MgO (space group Fm-3m), at 1.5 GPa by LAK -> volume 9.2 Å3/atom; vs observed: MgO (Fm-3m) at ambient pressure: volume = 9.35 Å³/atom (300 K, diffraction)
GeNiTi half-Heusler, 6 GPa by DFT-PBEsol -> frequency of the lowest Γ-point optical mode (negative values denote imaginary frequencies) 261.4 1/cm, average κ_L at 300 K 28.96 W m-1 K-1, isotopically pure lattice thermal conductivity κ_pure at 300 K, averaged over x, y and z 32.31 W m-1 K-1
cubic Rb2S by DFT-PBEsol -> volume 37.6 Å3/atom; vs observed: volume = 37.31 Å³/atom (diffraction)
rhombohedral AlCoFe4O8 (space group R3m) by r²SCAN+U -> ρ 4.94 g/cc, decomposition energy ΔE_d (compound minus competing phases) 63 meV per atom
trigonal AsPdU (space group P-3m1) by DFT (r2SCAN) -> enthalpy of formation -0.91 eV/atom
orthorhombic AgAsMoO6 (space group P212121) by DFT (r2SCAN) -> ρ 5.00 g/cc, decomposition energy ΔE_d (compound minus competing phases) 29 meV per atom, cohesive energy (E_coh) 4.60 eV/atom
GaScInN3 (space group I4mm) by DFT-PBE (remark: doubtful) -> m_e* 0.13 m₀
Cd7S5Te2 (space group R3m), neutral Cd vacancy (site 2 of 7), 42-atom cell, from the pure elements by MACE-MPA-0 (machine-learned potential) -> E_f 2.23 eV
rhombohedral Br9Mo2Rb3 (space group R3m) by r²SCAN+rVV10 -> net spin moment 0.43 Bohr magnetons per atom
NH3S4Cl2 (space group P-1) by r²SCAN+D4 -> calculated direct gap E_g^dir 2.25 eV
rhombohedral Co3Li5O8 (space group R-3m), double counting: fixed, kelvin: 600 by PBEsol+DMFT at 600 K with a fixed double counting, paramagnetic -> gap in the paramagnetic DMFT spectral function 0.0 eV, largest PM-state long-lived site magnetic moment along one axis calculated with DMFT 0.6 Bohr magnetons, max. local √⟨m_z²⟩ (DMFT) 1.37 Bohr magnetons
hexagonal Ba3Bi2Ca3In (space group P-62m), pH: 7 by a Pourbaix diagram (r²SCAN+rVV10, with tabulated energies of ions and oxides) -> energy above the Pourbaix hull at pH = 7 and E = 0 V 2.74 eV/atom, proportion of atoms other than O and H forming aqueous or gaseous species at 0 V and pH 7 67 %, volume ratio of oxygen-containing solid products to the parent phase at pH 7 and 0 V 0.2
trigonal C2SiZr (space group P3m1) by DFT-PBEsol -> calculated lowest direct band-gap energy E_dir 0.909 eV
monoclinic ordered K0.5Na0.5VO3 (space group C2/c) by DFT (r2SCAN) -> calculated band gap 3.64 eV
tetragonal Al2Pt(100) surface (space group I4/mcm), film 12.2 angstroms in thickness by DFT-PBEsol -> E_vac − E_F 4.07 eV
tetragonal ordered Ba0.5Ca0.5TiO3 (space group P4/mmm), [110]–[001] shear strain: +6.75% by rev-vdW-DF2 -> harmonic average of the effective mass of holes over crystal directions 1.146 m₀
monoclinic LuNaS2 (space group C2/m) by DFT (r2SCAN) -> B_0 59 GPa
trigonal BiInSe2 (space group P-3m1) by r²SCAN+rVV10 -> calculated band gap 0.30 eV
triclinic Ag2F12GaSc (space group P-1) by r²SCAN+rVV10 -> ρ 4.51 g/cc, decomposition energy ΔE_d (compound minus competing phases) 25 meV per atom, cohesive energy (E_coh) 3.89 eV/atom
trigonal AlCNW (space group P3m1) by PET-OMAD-S (machine-learned potential) -> elastic stiffness c44 24.99 GPa, Poisson's ratio (Hill) 0.390, longitudinal sound speed in the polycrystalline material 5.835 km s⁻¹, aggregate shear-wave velocity V_S 2.477 km s⁻¹, θ_D from elastic constants 367.1 K
tetragonal AgPt (space group P4/mmm) by DFT-PBEsol -> isotropic Young's modulus in the Voigt–Reuss–Hill (VRH) scheme 139.8 GPa, highest Γ-point phonon frequency of the simulation cell 197.9 1/cm
β-CoCsO2 by PBEsol+DMFT at 600 K -> magnetic-ion contribution to the states at the poorer edge of that gap 83 %
hexagonal AgGeLi (space group P63mc), in the LiGaGe lattice by DFT (LDA) -> electronic DOS in a window of about ±0.2 eV centered on the Fermi energy 0.369 states/eV per atom
hexagonal AsTi (space group P63/mmc) by phonons alone in PBEsol, at 300 K -> electron mean free path at 300 K 8.2 nm